DFT results

tetragonal ordered In<sub>0.5</sub>Al<sub>0.5</sub>P (space group I-42d, tetragonal)
functional: rVV10
volume: 23.6 Å³/atom

HfP2Se6 (space group R3)
functional: r²SCAN+rVV10
volume: 26.8 Å³/atom

monoclinic Y<sub>4</sub>PtAsSe<sub>2</sub> (space group P2/m, monoclinic)
functional: r2SCAN
volume: 24.5 Å³/atom

tetragonal NbVW (space group I4mm, tetragonal)
functional: SCAN+rVV10
volume: 15.4 Å³/atom

monoclinic InNbF<sub>8</sub> (space group C2/c, monoclinic)
functional: r²SCAN+rVV10
volume: 14.0 Å³/atom

monoclinic NaIn<sub>2</sub>As<sub>2</sub> (space group C2/m, monoclinic)
functional: r²SCAN+rVV10
volume: 25.4 Å³/atom

tetragonal Ga<sub>2</sub>SiSe (space group I-42d, tetragonal)
functional: HSE06
volume: 23.4 Å³/atom

monoclinic Sc<sub>2</sub>V<sub>4</sub>Cu<sub>3</sub>C<sub>3</sub> (space group C2/c, monoclinic)
functional: r2SCAN
volume: 12.3 Å³/atom

cubic Li<sub>3</sub>Tl (space group Fm-3m, cubic)
functional: LDA
volume: 16.8 Å³/atom
measured: volume 18.55 Å³/atom (diffraction)

Al5NdNi2 (space group Immm)
functional: PBEsol
volume: 16.5 Å³/atom

monoclinic Ba<sub>3</sub>Si<sub>4</sub>P<sub>6</sub> (space group P2<sub>1</sub>/m, monoclinic)
functional: r2SCAN
volume: 24.4 Å³/atom
measured: volume 23.99 Å³/atom (diffraction)

triclinic Bi<sub>6</sub>IrO<sub>12</sub> (space group P-1, triclinic)
functional: r2SCAN
volume: 14.8 Å³/atom